First-principles data

| compound | space group | case | theory | theoretical VBM–CBM gap [eV] | experiment |
|---|---|---|---|---|---|
| RbHI2 | #140 | - | rSCAN | 4.3 | - |
| Ba2YInTe5 | #36 | at the r2SCAN+rVV10 geometry | G0W0@r2SCAN | 1.8 | band gap 1.36 eV (powder, diffuse reflectance) |